DFT-PBEsol gives fcc Ca [Fm-3m] (at 1.5 GPa) an entropy at 298.15 K of 40.42 J/(mol K). When Ca (α, Fm-3m) at ambient pressure is measured, the standard entropy is 9.9 cal/(mol K) (298 K).

PET-OMAD-S (machine-learned potential) predicts that monoclinic Ca$_{6}$AsP$_{2}$I$_{3}$ [#12] has a directionally averaged linear coefficient of thermal expansion (CTE) at 300 K of 22.84 ppm/K, an overall Grueneisen parameter (T = 300 K) of 1.611, an isobaric heat capacity at 300 K of 294.5 J/(mol K) and an entropy at 298.15 K of 458.2 J/(mol K).

PBEsol, harmonic gives hexagonal ScAuGe [#186] (element: Au) an edge ratio ν$_{high}$/ν$_{low}$ of the lowest-frequency vibrational band gap calculated with PBEsol (1 if no gap opens) of 1.24, a PBEsol zero-point energy of 28.0 meV atom⁻¹, a vibrational contribution to the entropy at T = 298 K from DFT-PBEsol of 109.8 J/(mol K), a PBEsol gold phonon band center of 88 cm⁻¹, a gold mean force constant ⟨F⟩ calculated with PBEsol of 116 N/m and an Au RMS thermal displacement per Cartesian direction at 0 K from PBEsol of 0.0343 Å.

PBEsol, harmonic, at constant volume gives tetragonal BaAl$_{2}$Te$_{4}$ [#97] (element: Ba) a PBEsol harmonic phonon heat capacity C$_{V}$ at 298 K of 165.2 J/(mol K).

PET-OMAD, anharmonic (SCPH), at 300 K, on a structure that the potential relaxed and DFT didn't gives hexagonal CaRh$_{6}$Si$_{3}$B [#187] (temperature: 300) a SCPH atomic volume at 300 K using a machine learning interatomic potential of 13.70 A^3/atom and a S$_{vib}$ (300 K, SCPH, MLIP) of 292 J/(mol K).

DFT-PBEsol gives cubic YNiSb [#216] a wavenumber of the lowest-lying optical phonon at the Brillouin zone centre (negative if imaginary) of 172.8 cm⁻¹, a directionally averaged linear coefficient of thermal expansion (CTE) at 300 K of 10.59 ppm/K, an overall Grueneisen parameter (T = 300 K) of 1.677, an isobaric heat capacity at 300 K of 72.42 J/(mol K) and an entropy at 298.15 K of 102.12 J/(mol K).

PET-MAD, harmonic, at constant volume, on a structure that the potential relaxed and DFT didn't predicts that monoclinic CuHgSCl [#10] has a harmonic heat capacity at 298 K by a learned potential of 94.0 J/(mol K).

DFT-PBE predicts that rock-salt SrO [#225] has a directionally averaged linear coefficient of thermal expansion (CTE) at 300 K of 14.34 ppm/K, an overall Grueneisen parameter (T = 300 K) of 1.712, an isobaric heat capacity at 300 K of 46.22 J/(mol K) and an entropy at 298.15 K of 56.54 J/(mol K). As measured, it has a linear thermal expansion coefficient of 13.1 10⁻⁶/K, a Grüneisen parameter of 1.74, a heat capacity of 45 J/(mol K) (298 K) and a standard entropy of 55.5 J/(mol K) (cubic, 298 K).

PBEsol, harmonic gives Mg2NiPdSb2 [P-4m2] an edge ratio ν$_{high}$/ν$_{low}$ of the lowest-frequency vibrational band gap calculated with PBEsol (1 if no gap opens) of 1.27, a PBEsol zero-point energy of 30.8 meV atom⁻¹ and a vibrational contribution to the entropy at T = 298 K from DFT-PBEsol of 201.6 J/(mol K).

r2SCAN, harmonic, at constant volume gives rhombohedral Sr$_{4}$PtO$_{6}$ [#167] (element: Sr) an isochoric heat capacity at 298 K from r2SCAN harmonic lattice dynamics of 230 J/(mol K).

PET-MAD, by thermodynamic integration predicts that hexagonal Hf$_{3}$Ti$_{2}$Si$_{3}$ [#193] has a melting point predicted by a universal machine-learning interatomic potential of 2424 K, a melting enthalpy ΔH$_{m}$ from a foundation-model potential of 348.0 kJ/mol and a volume change on fusion calculated with a universal interatomic potential of 6.6 %.

PET-OMAD-S (machine-learned potential) gives cubic SrCl$_{2}$ (at 1 GPa) a wavenumber of the lowest-lying optical phonon at the Brillouin zone centre (negative if imaginary) of 149.4 cm⁻¹, a directionally averaged linear coefficient of thermal expansion (CTE) at 300 K of 21.80 ppm/K, an overall Grueneisen parameter (T = 300 K) of 1.845, an isobaric heat capacity at 300 K of 74.46 J/(mol K) and an entropy at 298.15 K of 112.32 J/(mol K). Experiment gives SrCl2 (Fm-3m) at ambient pressure a linear thermal expansion coefficient of 29 10⁻⁶/K (approximate, from initial measurements), a heat capacity of 75.6 J/(mol K) (298.15 K, evaluated compilation) and a standard entropy of 117 J/(mol K) (298 K).

a learned potential, harmonic, on a structure that the potential relaxed and DFT didn't predicts that rhombohedral Ti$_{3}$N$_{2}$H [#160] has an upper-to-lower edge frequency ratio of the lowest phonon band gap (machine-learning potential, 1 if no gap) of 1.46, an E$_{ZP}$ (ML potential) of 103.3 meV atom⁻¹ and a vibrational entropy at 298 K by a learned potential of 76.8 J/(mol K).

a learned potential, harmonic, at constant volume, on a structure that the potential relaxed and DFT didn't predicts that tetragonal KCu$_{4}$In$_{4}$ [#87] (element: K) has a harmonic heat capacity at 298 K by a learned potential of 217.8 J/(mol K).

PBEsol, quasi-harmonic to first order, at constant pressure gives beta-SbO2 [C2/c] a C$_{p}$ at 300 K (PBEsol) of 2.35 k_B per atom. In the lab, Sb2O4 (phase not stated) shows a heat capacity of 115 J/(mol K) (298 K).

DFT-PBEsol predicts that wurtzite AlSb [#186] has an entropy at 298.15 K of 67.12 J/(mol K). In the lab, AlSb (zincblende, F-43m) shows a standard entropy of 63 J/(mol K) (298 K).

PBEsol, harmonic, at constant volume predicts that ThSe [Fm-3m] (at: X) has a PBEsol harmonic phonon heat capacity C$_{V}$ at 298 K of 47.8 J/(mol K).

DFT-PBEsol gives rock-salt CaSe a directionally averaged linear coefficient of thermal expansion (CTE) at 300 K of 14.60 ppm/K, an overall Grueneisen parameter (T = 300 K) of 1.465, an isobaric heat capacity at 300 K of 48.48 J/(mol K) and an entropy at 298.15 K of 69.66 J/(mol K). As measured, it has a heat capacity of 11.5 cal/(mol K) (298.15 K) and a standard entropy of 67 J/(mol K) (B1, 298.15 K).

DFT-PBE predicts that B2AsN [P-4m2] has a directionally averaged linear coefficient of thermal expansion (CTE) at 300 K of 6.200 ppm/K, an overall Grueneisen parameter (T = 300 K) of 1.372, an isobaric heat capacity at 300 K of 61.60 J/(mol K) and an entropy at 298.15 K of 45.36 J/(mol K).

DFT-PBEsol gives Mg3Sb2 [P-3m1] an entropy at 298.15 K of 185.60 J/(mol K). When it is measured, the standard entropy is 136.6 J/(mol K) (hexagonal, 298 K).

PBEsol, harmonic predicts that cubic Mg$_{3}$Rh$_{4}$As [#229] (element: As) has an edge ratio ν$_{high}$/ν$_{low}$ of the lowest-frequency vibrational band gap calculated with PBEsol (1 if no gap opens) of 1.48, a PBEsol zero-point energy of 38.4 meV atom⁻¹, a vibrational contribution to the entropy at T = 298 K from DFT-PBEsol of 233.6 J/(mol K), a PBEsol arsenic phonon band center of 146 cm⁻¹, an arsenic mean force constant ⟨F⟩ calculated with PBEsol of 98 N/m and an As RMS thermal displacement per Cartesian direction at 0 K from PBEsol of 0.0404 Å.

PBEsol, quasi-harmonic to first order, at constant pressure, with the electrons' part, if any predicts that cubic ZrSi [#225] has a C$_{p}$ at 300 K (PBEsol) of 44.6 J/(mol K).

PET-OMAD-S (machine-learned potential) gives trigonal SrZn$_{2}$As$_{2}$ [#164] a wavenumber of the lowest-lying optical phonon at the Brillouin zone centre (negative if imaginary) of 69.08 cm⁻¹, a directionally averaged linear coefficient of thermal expansion (CTE) at 300 K of 15.83 ppm/K, a linear thermal expansion coefficient perpendicular to the c axis at 300 K of 14.54 ppm/K, a c-axis coefficient of thermal expansion (CTE) at 300 K of 18.42 ppm/K, an overall Grueneisen parameter (T = 300 K) of 1.499 and an isobaric heat capacity at 300 K of 122.35 J/(mol K).

DFT-PBEsol predicts that monoclinic ZrO2 [P21/c] has a wavenumber of the lowest-lying optical phonon at the Brillouin zone centre (negative if imaginary) of 106.1 cm⁻¹, a directionally averaged linear coefficient of thermal expansion (CTE) at 300 K of 5.616 ppm/K, an overall Grueneisen parameter (T = 300 K) of 1.068, an isobaric heat capacity at 300 K of 56.91 J/(mol K) and an entropy at 298.15 K of 50.25 J/(mol K). Measurements on it find a linear thermal expansion coefficient of 8 10⁻⁶/K (monoclinic, 298 to 1353 K), a heat capacity of 13.43 cal/(mol K) (monoclinic, 298 K) and a standard entropy of 50.4 J/(mol K) (298.15 K, evaluated compilation).

PBEsol, quasi-harmonic to first order, at constant pressure gives CaLaAlO4 [I4mm] a C$_{p}$ at 300 K (PBEsol) of 141.4 J/(mol K).

harmonic phonons (r2SCAN+U, with PBE+U's Born charges) predicts that rhombohedral NiF$_{3}$ [#148] has an ω$_{upper}$/ω$_{lower}$ of the lowest-lying phonon gap (r2SCAN+U, 1 if none) of 1.22, a zero-point energy (r2SCAN+U) of 62.5 meV atom⁻¹, a phonon entropy at 298 K calculated with r²SCAN+U of 78.0 J/(mol K) and a phonon heat capacity at 298 K in the harmonic approximation (r2SCAN+U) of 78.8 J/(mol K).

PET-OMAD-S (machine-learned potential) predicts that rutile GeO$_{2}$ has a directionally averaged linear coefficient of thermal expansion (CTE) at 300 K of 5.529 ppm/K, an overall Grueneisen parameter (T = 300 K) of 1.194, an isobaric heat capacity at 300 K of 52.50 J/(mol K) and an entropy at 298.15 K of 42.66 J/(mol K). In experiments on it, the linear thermal expansion coefficient is 4.51 10⁻⁶/K (tetragonal, 300 K, directional average), the Grüneisen parameter is 1.166 (rutile, 293 K, thermal, from Hill average bulk modulus, ultrasonic pulse), the heat capacity is 50.166 J/(mol K) (tetragonal, 298 K) and the standard entropy is 40 J/(mol K) (tetragonal, 298 K).

PET-OMAD-S (machine-learned potential) gives tetragonal Al$_{3}$Ag [#123] an entropy at 298.15 K of 124.36 J/(mol K).

PBEsol, harmonic predicts that cubic HoAuPb [#216] has a vibrational contribution to the entropy at T = 298 K from DFT-PBEsol of 138.0 J/(mol K), a lowest phonon frequency at cell-doubling q-points (PBEsol, negative if imaginary) of 50 cm⁻¹, a highest Γ-point phonon frequency without LO-TO splitting (PBEsol) of 126 cm⁻¹, an average phonon frequency (PBEsol) of 96 cm⁻¹, a PBEsol zero-point energy of 17.9 meV atom⁻¹ and an edge ratio ν$_{high}$/ν$_{low}$ of the lowest-frequency vibrational band gap calculated with PBEsol (1 if no gap opens) of 1.

PBEsol, harmonic gives tetragonal LaZnIn$_{3}$ [#107] an edge ratio ν$_{high}$/ν$_{low}$ of the lowest-frequency vibrational band gap calculated with PBEsol (1 if no gap opens) of 1.31, a PBEsol zero-point energy of 19.7 meV atom⁻¹, a vibrational contribution to the entropy at T = 298 K from DFT-PBEsol of 227.5 J/(mol K) and a PBEsol harmonic phonon heat capacity C$_{V}$ at 298 K of 121.5 J/(mol K).

PET-OMAD-S (machine-learned potential) gives Mo (at 5 GPa) a directionally averaged linear coefficient of thermal expansion (CTE) at 300 K of 5.137 ppm/K, an overall Grueneisen parameter (T = 300 K) of 1.680, an isobaric heat capacity at 300 K of 23.32 J/(mol K) and an entropy at 298.15 K of 28.27 J/(mol K). Experiment gives Mo (Im-3m) at ambient pressure a linear thermal expansion coefficient of 5 10⁻⁶/K (298 K), a Grüneisen parameter of 1.58, a heat capacity of 24.9 J/(mol K) (300 K) and a standard entropy of 6.83 cal/(mol K) (298 K, low-temperature calorimetry).

r2SCAN+U, harmonic, at constant volume predicts that trigonal Li$_{2}$CoO$_{2}$F [#164] has a phonon heat capacity at 298 K in the harmonic approximation (r2SCAN+U) of 109.2 J/(mol K).